r²SCAN gives orthorhombic NaPd3H2 (Cmmm) an E_f of -0.19 eV/atom. r²SCAN+U gives triclinic Sr6YMn(BO3)6 (P-1) a paramagnetic Curie–Weiss temperature of -0.70 K. r²SCAN+rVV10 predicts that tetragonal La2YBi3 (I4/mmm) has a real part of the dielectric constant at a wavelength of 633 nm of 11 and an ε_2 at 633 nm of 11. r²SCAN+rVV10 predicts that hexagonal CaP(10-10)/palmierite-type Sr3V2O8(01-12) has an ideal work of separation (W_sep) of 1.35 J/m², a minimum interfacial distance of 2.31 Å and an interface dipole Δ of 0.757 eV. r²SCAN+rVV10 gives tetragonal Y2Au2Bi (P4/mbm) a CIELAB lightness L* of 80, a color coordinate a* of 4, a b* coordinate in CIELAB colour space of 1 and a C*_ab of 4. r²SCAN+D3(BJ)-ATM gives trigonal Be2CdZnS4 (P3m1) a V/N of 18.0 Å³ per atom. r²SCAN+rVV10 gives rhombohedral Cs4SmTb3Se8 (R-3m) a CBM effective mass of 0.47 m_0. HSE predicts that an aluminum vacancy defect (v_Al) in cubic GaAl3P4 (P-43m) has a (+3/+1) transition level above the valence band of 0.80 eV, a (+3/+1) transition level below the conduction band of 1.52 eV, a (+1/-1) transition level above the valence band of 1.22 eV, a (+1/-1) transition level below the conduction band of 1.09 eV, a (-1/-2) double acceptor level above the valence band of 1.31 eV and a (-1/-2) double acceptor level below the conduction band of 1.00 eV. r²SCAN+rVV10 predicts that monoclinic PtPdSe4 (P21/c) ((001) in-plane biaxial strain of +4.5%) (remark: without LO-TO splitting) has a highest Γ-point phonon frequency of 245 cm-1. r²SCAN gives Sr5Ca3Si4 (Pm) a dimensionless Fröhlich coupling strength for electrons of 0.514, an E_b (electron polaron) of 14 meV, an electron polaron effective mass of 0.28 m_0, a Fröhlich electron-phonon coupling parameter for holes of 0.946, a binding energy of the hole polaron of 26 meV and a polaron-renormalised hole mass of 0.93 m_0. r²SCAN gives monoclinic Sr2PtZnN (P21/m) a wavelength of the reflectance dip of 740 nm and a R_min at the reflectivity dip of 33 %. HSE gives rhombohedral Y2LuAlS6 (R3) (using the Y2ScAlS6 cell parameters) a calculated direct gap E_g,dir of 3.472 eV. r²SCAN+rVV10 predicts that P4132 Nb3Al2C(100) on P42/mnm IrO2(110) has an ideal work of separation (W_sep) of 4.30 J/m², a minimum interfacial distance of 1.88 Å and a contact potential difference of -2.06 eV. r²SCAN gives orthorhombic GdIrGe2 (Immm) an E_f of -0.85 eV/atom. SevenNet-l3i5 (machine-learned potential) gives monoclinic Li2SiO3 (Cc) a lowest zone-centre optic mode frequency (negative when imaginary) of 180.1 cm-1. r²SCAN predicts that monoclinic Lu2Hf2O7 (C2/m) has a highest phonon frequency ω_max of 946 cm-1, a highest zone-center longitudinal optical phonon frequency of 946 cm-1, a mean phonon frequency of 328 cm-1, a Debye temperature from the mean lattice vibrational frequency of 630 K, a widest gap in the phonon density of states of 103 cm-1 and a ZPE of 61.0 meV per atom. GGA-PBEsol predicts that Ca2WSe5 (C2) (remark: doubtful: two programs disagree under PBEsol) has a CBM effective mass of 1.10 m_0. r²SCAN predicts that orthorhombic SrRh2Ga5 (Immm) has an E_f of -0.60 eV/atom. PBEsol with spin–orbit coupling gives fluorite PaO2 a Δ_SC of 0.025 meV, a London magnetic penetration depth of 81 nm, a coherence length of 1200 nm, a Sommerfeld constant γ including the electron-phonon factor (1 + λ) of 10 mJ/(K² mol of formula units), a spin-summed density of states at the Fermi energy of 1.10 per eV per atom and an ω_p of 2.8 eV. r²SCAN gives a sulfur substitutional on nitrogen complexed with a lithium substitutional on aluminum (S_N–Li_Al) in AlN an E_rel (lowest found at r = 3.08 Å, q = -1, zero at the nearest pair) of 0.81 eV, an E_rel (lowest found at r = 3.64 Å, q = -1, zero at the nearest pair) of 1.03 eV and an E_rel (lowest found at r = 4.37 Å, q = -1, zero at the nearest pair) of 1.04 eV. r²SCAN gives tetragonal Ca5Sn3H (I4/mcm) a total m_s (with SOC) of 0.59 μB per formula unit. In experiments on unstrained ZnS (2H, P63mc), the band gap is 3.91 eV (2 K, gap at Gamma). HSE predicts that wurtzite ZnS (P63mc) (+2% biaxial strain in the (10-10) plane, other dimensions held) has a calculated direct gap E_g,dir of 3.190 eV. r²SCAN gives monoclinic Co4Pt3Mn2 (C2/m) ((001) in-plane biaxial strain of -2.4%) (remark: doubtful) a V/N of 13.3 Å³ per atom. r²SCAN predicts that cubic LiPt7 (Fm-3m) has a g(E_F) of 1.09 per eV per atom. r²SCAN+U gives monoclinic Ba2FeO4 (P21/c) (remark: without LO-TO splitting) a highest Γ-point phonon frequency of 700 cm-1. Experimentally, Ga2AlN3 (alloy, P63mc) has a band gap of 4.09 eV (film, photoluminescence peak). PBE0 predicts that trigonal Ga2AlN3 (P3m1) ((0001) in-plane biaxial strain of -2%) has a calculated direct gap E_g,dir of 4.613 eV. r²SCAN predicts that tetragonal InBSb2 (P-4m2) (uniaxially strained by +2% along [100]) has a lattice constant c of 12.19 Å, a theoretical density of 5.881 g/cm3, a mean nearest-neighbour distance of 2.525 Å, a minimum first-shell distance around B of 2.378 Å, a maximum first-shell bond length around boron of 2.415 Å and a mean transverse strain ε_trans of -0.542 %. r²SCAN predicts that orthorhombic Sr2Sn (Pnma) (temperature: 300 K) has a wavenumber below which vibrational modes carry 50% of the heat current of 35 cm-1 and a wavenumber below which vibrational modes carry 90% of the heat current of 89 cm-1. r²SCAN predicts that cubic HfCo4Sn (F-43m) has a bare plasma frequency ω_pl of 2.13 eV, a Fermi-surface rms average of v_F of 1.49 ×10⁵ m/s, a resistivity–mean free path product (ρλ) of 18.3 ×10⁻¹⁶ Ω m² and a spin polarization of the current of -50 %. r²SCAN gives a disordered solid solution of Cr0.75Fe0.25B4 (Pnnm) a V/N of 7.3 Å³ per atom. r²SCAN gives tetragonal NbNi14Zn (P4/mmm) an E_f of -0.06 eV/atom. When In (I4/mmm) is measured, the volume is 26.02 Å³/atom (diffraction). BLYP gives body-centered tetragonal In a V/N of 31.0 Å³ per atom.